First-principles data

Compound & Space group & Case & Method & Remark & Result & measured \\
\hline
tetragonal BaBr₂F₈ & I-4 & - & r2SCAN & - & rigidity modulus 6.2 GPa; Young's modulus (Y) 17.0 GPa; lateral contraction ratio ν 0.36; crystallographic density Dx 3.98 g/cc; bulk modulus under hydrostatic loading 20.0 GPa; A^U 2.8 & - \\
tetragonal Ga₂AgZr & P4/mmm & - & BEEF-vdW & doubtful & Fermi velocity averaged over the Fermi surface 6.113 10⁵ m/s & - \\
trigonal Cr₃TeBr₇ & P3m1 & - & r2SCAN+U+rVV10 & - & monolayer thickness between outermost atomic centers 3.20 Å; strain ε of the layer when freed from the bulk 0.0 %; centre-to-centre layer separation in the crystal 6.20 Å; nearest atom-pair distance across the interlayer gap 3.81 Å & - \\
monoclinic Hg₂BaRb₂Se₄ & C2/m & - & r2SCAN+rVV10 & - & shortest Hg–Se bond length 2.58 Å; shortest Ba–Se bond length 3.23 Å; shortest Rb–Se bond length 3.50 Å & - \\
Sc5ZrGa6 & Cmmm & - & r2SCAN & - & ⟨q_Bader⟩(Sc) 1.36 e; ⟨q_Bader⟩(Zr) 0.99 e; ⟨q_Bader⟩(Ga) -1.30 e & - \\
Ca2LaGa6 & P6/mmm & - & r2SCAN & - & volume 23 A^3/atom & - \\
La2Ir3Ga & R-3m & - & r2SCAN+rVV10 & - & average DOS within approximately ±0.4 eV of the Fermi level 0.509 states/eV per atom & - \\
UPd5Al2 & I4/mmm & - & r2SCAN & the magnetic order is undecided & magnetic moment per atom 0.3 μB per atom & - \\
TiTaPtAl5 & P4/mmm & - & PBEsol & - & volume 15 A^3/atom & - \\
rhombohedral Mo₂O₃ & R-3c & V_Mo[0] center, Mo-rich growth conditions & r2SCAN+U & - & defect formation energy 2.9 eV & - \\
Ca3GeF2 & Cmcm & - & PET-MAD-S 1.6 (machine-learned potential) & without LO-TO splitting & highest-frequency Γ mode without LO–TO splitting 451 cm-1 & - \\
Sc2NiRh & P4/mmm & - & r2SCAN & - & g(EF) 0.51 per eV per atom & - \\
cubic Hf₆CoCl₁₅ & Im-3m & - & r2SCAN & - & energy above the convex hull 0.0 meV/atom; atomization energy per atom 4.78 eV atom⁻¹; crystallographic density Dx 5.25 g/cc; ΔEf with SOC -1.939 eV atom⁻¹ & - \\
L21 AlTaRu₂ & - & (331) surface & r2SCAN & - & surface energy γ 3.3 J/m² & - \\
tetragonal AgPd₇Se₂ & I4/mmm & V_Pd[0] center (11-fold site), 30-atom simulation cell, with respect to the elemental phases & r2SCAN+D3(BJ)-ATM & doubtful: it includes the strain energy of another functional's geometry & defect formation energy 0.8 eV & - \\
Li2AgGe & R-3m & - & r2SCAN & - & rigidity modulus 33.0 GPa; Young's modulus (Y) 83.1 GPa; lateral contraction ratio ν 0.26; crystallographic density Dx 5.31 g/cc; bulk modulus under hydrostatic loading 56.8 GPa; A^U 3.2 & - \\
ScMgCuAg & F-43m & - & r2SCAN & - & interband imaginary permittivity ε″ at 0.5 eV 103; interband imaginary permittivity ε″ at 0.75 eV 41; interband imaginary permittivity ε″ at 1 eV 18; interband imaginary permittivity ε″ at 1.25 eV 10; interband imaginary permittivity ε″ at 1.5 eV 7.2; interband imaginary permittivity ε″ at 2 eV 6.7 & - \\
Sc2AuSi2 & C2/m & - & r2SCAN & - & interband imaginary permittivity ε″ at 3 eV 13; interband imaginary permittivity ε″ at 5 eV 11 & - \\
tetragonal TiCu₂Rb₂S₄ & P4₂/mcm & Zr_Ti center, 1/4 substitution & HISS & - & computed largest spacing between adjacent energy levels near the Fermi level 3.091 eV; computed HOMO-LUMO gap 3.091 eV & undoped TiCu2Rb2S4 (P42/mcm): band gap 2.19 eV (optical absorption) \\
In0.9375Al0.0625P/In0.8125Ga0.1875As0.25P0.75 on InP(001) & - & - & HSE06+SOC & - & CBO (second layer − the first layer) -0.161 eV; VBO (first layer − the second layer) -0.173 eV; computed band gap Eg of the first layer 1.483 eV; computed band gap Eg of the second layer 1.149 eV & - \\
trigonal CrBiTeO₆ & P-31c & - & HSE06 & - & ε_inf 4.73; refractive index n 2.18; birefringence Δn 0.051; normal-incidence reflectivity from ε∞ 0.137; electronic part of the polarisability (αel) 15.3 Å³ per formula unit & - \\
trigonal IrRhMgO₆ & P-31c & - & r2SCAN & - & Fermi-level density of states g(EF) in the presence of SOC 0.58 per eV per atom; atomization energy per atom with SOC 4.61 eV atom⁻¹ & - \\
ZnIn2SiN4 & I-42m & - & r2SCAN & - & formation energy -0.5 eV atom⁻¹ & - \\
AcOH & R-3m & - & HSE06 & - & computed band gap Eg 4.4 eV & - \\